Calculated properties

K<sub>2</sub>IrCuH<sub>6</sub> (P-3m1, #164) | r2SCAN | ΔE<sub>f</sub>: -0.35 eV/atom
berndtite (tin(IV) sulfide) (P-3m1, #164) | BLYP (remark: it relaxed far from the starting structure; from a calculation that gave no moduli) | elastic stiffness constant C<sub>11</sub>: 56.6 GPa | elastic stiffness constant C<sub>12</sub>: 14.6 GPa | elastic stiffness constant C<sub>13</sub>: 0.0 GPa | elastic stiffness constant C<sub>33</sub>: 0.1 GPa | elastic stiffness constant C<sub>44</sub>: 0.1 GPa | elastic stiffness constant C<sub>66</sub>: 21.0 GPa; vs measured: C33 = 39 GPa (2H (also labelled 1T), trigonal berndtite, single crystal, 295 K, rho*v_L^2 from time-domain Brillouin scattering velocity)
Pnma BaCl<sub>2</sub> (101)/Pnma PbCl<sub>2</sub> (101) stack, coincidence cell 3 | r²SCAN+rVV10 | interface separation energy: 0.843 J m⁻² | shortest interatomic distance across the interface: 2.89 Å | interface dipole: 0.470 eV
Zr<sub>4</sub>CN<sub>2</sub> (I-4m2, #119) | PBEsol | average volume per atom: 13.9 Å3/atom
CrPd6Zn (P4/mmm) | r2SCAN | average volume per atom: 14.6 Å3/atom
LuNiGe (Pnma) | r2SCAN | elastic constant C<sub>44</sub>: 85.4 GPa | elastic constant C<sub>55</sub>: 72.5 GPa | elastic constant C<sub>66</sub>: 61.9 GPa
TlTbTe<sub>2</sub> (R-3m, #166), for T = 300 K | r²SCAN+rVV10 | ω at 50% κ<sub>ph</sub> accumulation: 28 1/cm | ω at 90% κ<sub>ph</sub> accumulation: 103 1/cm
Ba<sub>2</sub>SrZn<sub>9</sub> (R-3m, #166) | r2SCAN | resistivity–mean free path product along the worst axis: 18.4 ×10⁻¹⁶ Ω m²
gallogermanate bromide sodalite (Na<sub>4</sub>Ga<sub>3</sub>Ge<sub>3</sub>O<sub>12</sub>Br) | r2SCAN | optical dielectric constant calculated with r2SCAN: 2.54
amorphous Co<sub>0.79</sub>Fe<sub>0.11</sub>Y<sub>0.1</sub> | r2SCAN (remark: a learned potential made the glass; this method failed its lab check) | κ<sub>lat</sub> at room temperature: 0.80 W m⁻¹ K⁻¹
Pt<sub>5</sub>Al (Cmmm, #65) | PET-OMAD-S (machine-learned potential) | ΔE<sub>f</sub>: -0.47 eV/atom
Hf<sub>2</sub>AuSb<sub>3</sub> (P-4m2, #115) | r2SCAN | λ at the reflectance dip: 520 nm | reflectance at the dip: 40 %
ordered Zr<sub>0.5</sub>Ti<sub>0.5</sub>NiGe (P-4m2, #115) | HSE06 | theoretical smallest direct band-gap energy E<sub>g</sub>,dir: 0.81 eV | theoretical band gap with SOC: 0.80 eV
Ce2Co15Ga2 (R-3m) | r2SCAN | ΔE<sub>f</sub>: -0.07 eV/atom
SrMgSF<sub>2</sub> (P4mm, #99) | HSE06 | theoretical smallest direct band-gap energy E<sub>g</sub>,dir: 4.56 eV | theoretical band gap with SOC: 4.52 eV
Na<sub>4</sub>AgCl<sub>6</sub> (Cc, #9) | r²SCAN+rVV10 | ΔE<sub>f</sub>: -1.67 eV/atom
B<sub>5</sub>N<sub>3</sub>PAs (Imm2, #44), [001], [100] shear strain component = +2.25% | SG4 (remark: doubtful: the gap is so narrow that the bands may be crossed or inverted) | theoretical lowest direct bandgap: 0.076 eV
ordered K<sub>0.5</sub>Rb<sub>0.5</sub>BrF (Cmme, #67), 2:2 superlattice | HSE06 | theoretical band gap: 3.53 eV
Rh<sub>6</sub>Ir<sub>2</sub>Pt (C2/m, #12) | r2SCAN | resistivity–mean free path product along the worst axis: 5.04 ×10⁻¹⁶ Ω m²
Ag<sub>2</sub>AuGeTe<sub>4</sub> (I-42m, #121) | r²SCAN+rVV10 | bulk modulus: 53 GPa
Cd<sub>0.25</sub>Zn<sub>0.75</sub>GeP<sub>2</sub> (I-42d, #122), random alloy | r2SCAN | ΔE<sub>f</sub>: -0.25 eV/atom
Zn<sub>3</sub>Mo<sub>2</sub>O<sub>9</sub> (P2<sub>1</sub>/m, #11), Nb<sub>Mo</sub> defect, Wyckoff position 2e at (0.83, 0.25, 0.28) | r²SCAN with HSE06 band edges (remark: further charges may be stable) | (0/−) charge transition level above the VBM: 0.96 eV | (0/−) charge transition level below the CBM: 3.54 eV
Ba3V2S8 (R-3m) | r²SCAN+rVV10 | energy above the convex hull: 0.0 meV atom⁻¹ | cohesive energy: 4.88 eV/atom | ρ<sub>calc</sub>: 3.82 g cm⁻³
LiF<sub>3</sub> (R-3m, #166) | r2SCAN (remark: doubtful: two programs disagree under PBEsol) | average volume per atom: 10.3 Å3/atom